- Pb3SnSe3Br2 (space group P3m1): HSE06 calculated E_gap 1.12 eV
- InBF4 (space group F-43m): HSE06 calculated E_gap 5.47 eV
- zinc-blende CdS (space group F-43m): HSE06 calculated E_gap 1.86 eV; vs experimental value: band gap = 2.4 eV (zincblende, 300 K, direct)
- Hg2CdO3 (space group Ama2): r2SCAN+rVV10 calculated E_gap 1.36 eV
- tetragonal Cu2HgI4: HSE06 calculated E_gap 1.95 eV; vs experimental value: Cu2HgI4 (I-42m): band gap = 1.96 eV (film, optical measurement)
- rock-salt RbI (space group Fm-3m): HSE06 calculated E_gap 4.93 eV; vs experimental value: band gap = 6.1 eV (rocksalt)
- ScHf2Cl7 (space group P312): HSE06 calculated E_gap 0.37 eV
- NiAs-type CrSb, (10-10) slab, 6.8 Å thick layer: PBEsol calculated E_gap 0.00 eV; vs experimental value: bulk CrSb (P63/mmc): band gap = 0 eV (metallic, no gap)